Within GFN1-xTB (tight binding), rock-salt TiC in Fm-3m (+0.8% biaxial strain in the (001) plane) is found to have a total energy per atom referenced to zero strain of 1.971 meV per atom and a mean in-plane stress σ∥ (positive = tensile) of 3.829 GPa. Within GGA-PBEsol, YAg2Cd in Fm-3m is found to have a bulk elastic modulus of 86 GPa. Within HSEsol, Rb2BiCuCl6 in Fm-3m is found to have a magnetic moment of 0.00 Bohr magnetons per atom. Within r²SCAN+D3(BJ), ordered In₀.₂₅Ga₀.₇₅Te in P3m1, no. 156 is found to have a calculated energy gap of 0.46 eV. Within r2SCAN meta-GGA, La₂WO₆ in P2₁2₁2₁, no. 19 is found to have a ρ of 6.92 g/cm3, an energy above the lowest-energy combination of other phases of -43 meV per atom and a crystal binding energy relative to isolated atoms of 6.93 eV per atom. NbSiO₄ in I4₁/amd, no. 141 was studied in r2SCAN meta-GGA, where its ρ equals 4.80 g/cm3, its energy above the lowest-energy combination of other phases equals 100 meV per atom and its crystal binding energy relative to isolated atoms equals 6.55 eV per atom. Within HSE06 hybrid DFT, cubic perovskite LaAlO₃ is found to have a calculated energy gap of 4.86 eV. When LaAlO3 (R-3c) is measured, the band gap is 5.6 eV (single crystal, optical measurement). Within r2SCAN meta-GGA, K7AgSc8Cl16F16 in Fmm2 is found to have a shear modulus G of 18 GPa and an elastic modulus of 43 GPa. Within isotropic Eliashberg theory in PBEsol, LiCePd6 in Fm-3m is found to have an isotropic Eliashberg Tc of 0.0 K. Zr5Al3B in P63/mcm (compare: mixture) was studied in LDA against the same mixture, where its LDA decomposition energy (compound minus competing-phase mixture) equals 67 meV per atom. Th2RhIrP2 in Imm2 was studied in r2SCAN meta-GGA, where its magnetic moment equals 0.00 Bohr magnetons per atom. Li3GaGeO5 in Pna21 was studied in r2SCAN meta-GGA, where its formation energy equals -2.17 eV per atom. Ta2Be in I4/mcm was studied in GGA-PBEsol, where its ρ equals 14.19 g/cm3, its ⟨dNN⟩ equals 2.509 Å, its a equals 5.991 Å, its c equals 4.837 Å and its average distance from the Be site to its 10 nearest neighbors equals 2.527 Å. As measured, it has a = 5.99, c = 4.85 Å (CuAl2 type). Within r2SCAN meta-GGA, fluorite-type CoSi2 in Fm-3m (-2% uniaxial strain along [001]) is found to have a phonon resistivity ρph perpendicular to c at T = 300 K of 8.725 micro-ohm cm, a phonon-limited resistivity along the c axis at 300 K of 9.260 micro-ohm cm, an electron-phonon interaction constant lambda of 0.386 and an electronic mean free path ℓ at 300 K of 11.13 nm. In the lab, unstrained CoSi2 (Fm-3m) shows a resistivity of 15 μΩ cm (single crystal, 298 K, high residual resistivity from defects) and a resistivity of 24 μΩ cm. Mg₉Tl₂Pb₂ in P4/mmm, no. 123 was studied in r2SCAN meta-GGA, where its cell volume per atom equals 25.1 Å3/atom. Within r2SCAN meta-GGA, Rb3Zn2As3 in Amm2 is found to have a magnetic moment of 0.00 Bohr magnetons per atom. AlBAs₂ in P4̄m2, no. 115 was studied in GGA-PBE, where its calculated energy gap equals 0.62 eV. Within r2SCAN meta-GGA, LiBH₄ in Cmc2₁, no. 36 is found to have a ρ of 0.68 g/cm3 and a crystal binding energy relative to isolated atoms of 3.19 eV per atom. As measured, LiBH4 (Pnma) has a density of 0.666 g/cm³. Within r2SCAN meta-GGA, melilite-type La₂Si₃N₄O₃ is found to have a lowest Γ-point phonon frequency excluding acoustic modes (imaginary reported as negative) of 76.43 1/cm. Within r2SCAN meta-GGA, SrTeI in P4/nmm is found to have a cell volume per atom of 35.7 Å3/atom. Within PET-OMAD-S (machine-learned potential), Cu3Au-type NaPb₃ is found to have a cell volume per atom of 28.6 Å3/atom. In the lab, it shows a volume of 29.13 Å³/atom (diffraction). NaTl₂AlF₆ in Fm3̄m, no. 225 was studied in HSE06 hybrid DFT, where its magnetic moment equals 0.00 Bohr magnetons per atom. Within r²SCAN+D4, Bi₂TeSe₂ in R3̄m, no. 166 is found to have a ρ of 7.47 g/cm3 and an energy above the lowest-energy combination of other phases of 4 meV per atom. As measured, Bi2TeSe2 (skippenite, R-3m) has a density of 7.94 g/cm³ (calculated from X-ray cell). Within GGA-PBEsol, α-quartz GeO₂ is found to have a lowest Γ-point phonon frequency excluding acoustic modes (imaginary reported as negative) of 118.5 1/cm, an isotropic average of the lattice thermal conductivity tensor at 300 K of 6.108 W m⁻¹ K⁻¹, a lattice thermal conductivity perpendicular to the c axis at 300 K of 4.337 W m⁻¹ K⁻¹, a κL,c(300 K) of 9.649 W m⁻¹ K⁻¹ and a direction-averaged lattice contribution to the thermal conductivity at 300 K with every element isotopically pure of 6.173 W m⁻¹ K⁻¹. Measurements on GeO2 (P42/mnm) find a thermal conductivity of 52.9 W/(m K) (film, 1100 nm, along c, 300 K, time-domain thermoreflectance).